PBEsol run on NbVCB in R3m finished: electron-phonon resistivity at 300 K = 36.4 micro-ohm cm
PBEsol run on ZnNa₂ in I4/mcm (remark: doubtful) finished: electron-phonon resistivity at 300 K = 8.8 micro-ohm cm
PBEsol run on Li2Ag5In in P4/mmm finished: electron-phonon resistivity at 300 K = 5.1 micro-ohm cm
PBEsol run on HfZrTi2N4 in P4/mmm finished: electron-phonon resistivity at 300 K = 20.4 micro-ohm cm
PBEsol run on InTi₂C in P6₃/mmc, 10 GPa finished: electron-phonon resistivity at 300 K = 9.9 micro-ohm cm; vs experiment: InTi2C (P63/mmc) at ambient pressure: resistivity = 20 μΩ cm (polycrystal, 295 K)
PBEsol run on NiRuAl in P3m1 (remark: doubtful: the k-mesh, or the interpolation on it, may be too coarse) finished: electron-phonon resistivity at 300 K = 38.0 micro-ohm cm
PBEsol run on hcp elemental cadmium finished: electron-phonon resistivity at 300 K = 7.8 micro-ohm cm; vs experiment: resistivity = 7.27 μΩ cm (hcp, 295 K)
PBEsol run on Ag₂Na in Fd3̄m, +1.5% biaxial strain in (001), no Poisson relaxation finished: electron-phonon resistivity at 300 K = 5.8 micro-ohm cm
r2SCAN run on rhenium(VI) oxide (ReO₃) in P6₃22 finished: electron-phonon resistivity at 300 K = 17.6 micro-ohm cm; vs experiment: ReO3 (Pm-3m): resistivity = 10 μΩ cm (300 K)
r2SCAN run on AgZr₂ in I4/mmm finished: electron-phonon resistivity at 300 K = 25.3 micro-ohm cm
r2SCAN run on Nb2Mo in P-3m1 finished: electron-phonon resistivity at 300 K = 9.0 micro-ohm cm
r2SCAN run on NbS in P-6m2 finished: electron-phonon resistivity at 300 K = 18.5 micro-ohm cm
PBEsol run on Hf₂BN in R3̄m finished: electron-phonon resistivity at 300 K = 19.9 micro-ohm cm
PBEsol run on PtNi₂Zr in I4/mmm finished: electron-phonon resistivity at 300 K = 18.7 micro-ohm cm
PBEsol run on Hf2CO in P-3m1 finished: electron-phonon resistivity at 300 K = 42.8 micro-ohm cm
PBEsol run on AlCu in R-3m, on the lattice of PtCu finished: electron-phonon resistivity at 300 K = 6.1 micro-ohm cm; vs experiment: unstrained AlCu (C2/m): resistivity = 11.4 μΩ cm
PBEsol run on CuZr in P4/nmm finished: electron-phonon resistivity at 300 K = 16.8 micro-ohm cm; vs experiment: CuZr (amorphous): resistivity = 178 μΩ cm (metallic glass)
r2SCAN run on Ag2O in P-3m1, on the lattice of Ti2O finished: electron-phonon resistivity at 300 K = 18.0 micro-ohm cm
PBEsol run on hcp elemental magnesium, biaxial ε_∥ = +1.5%, (0001) plane finished: electron-phonon resistivity at 300 K = 4.1 micro-ohm cm; vs experiment: unstrained Mg (P63/mmc): resistivity = 4.47 μΩ cm (pure)
PBEsol run on InCu₃Pd₄ in Im3̄m finished: electron-phonon resistivity at 300 K = 4.4 micro-ohm cm
PBEsol run on OsO2 in P42/mnm finished: electron-phonon resistivity at 300 K = 30.5 micro-ohm cm; vs experiment: resistivity = 15 μΩ cm (295 K)
PBEsol run on nickel monoaluminide (NiAl) in R3̄m finished: electron-phonon resistivity at 300 K = 5.3 micro-ohm cm; vs experiment: NiAl (cubic, Pm-3m): resistivity = 22 μΩ cm
r2SCAN run on WC-type molybdenum monophosphide, 16 GPa finished: electron-phonon resistivity at 300 K = 8.9 micro-ohm cm
r2SCAN run on Mo₂NbCN₂ in P6̄m2 finished: electron-phonon resistivity at 300 K = 15.3 micro-ohm cm
PBEsol run on NbSiAs in P4/nmm, biaxial ε_∥ = -1%, (001) plane (remark: doubtful) finished: electron-phonon resistivity at 300 K = 35.4 micro-ohm cm; vs experiment: unstrained NbSiAs (P4/nmm): resistivity = 410 μΩ cm (300 K)
PBEsol run on Sc₂ON in I4₁/amd finished: electron-phonon resistivity at 300 K = 10.7 micro-ohm cm
PBEsol run on ZrHf₂C₃ in P3̄m1, using the Hf₂TiC₃ cell parameters finished: electron-phonon resistivity at 300 K = 10.4 micro-ohm cm
PBEsol run on HfTaC₂ in P4/mmm finished: electron-phonon resistivity at 300 K = 14.9 micro-ohm cm
PBEsol run on NiAs-type CuSn, 4 GPa finished: electron-phonon resistivity at 300 K = 4.9 micro-ohm cm
PBEsol run on Mo₃Nb in Cmmm finished: electron-phonon resistivity at 300 K = 5.1 micro-ohm cm
r2SCAN run on B2 AgMg in Pm3̄m finished: electron-phonon resistivity at 300 K = 3.7 micro-ohm cm; vs experiment: resistivity = 4.873 μΩ cm
PBEsol run on CsCl-type RuSi in Pm-3m finished: electron-phonon resistivity at 300 K = 4.5 micro-ohm cm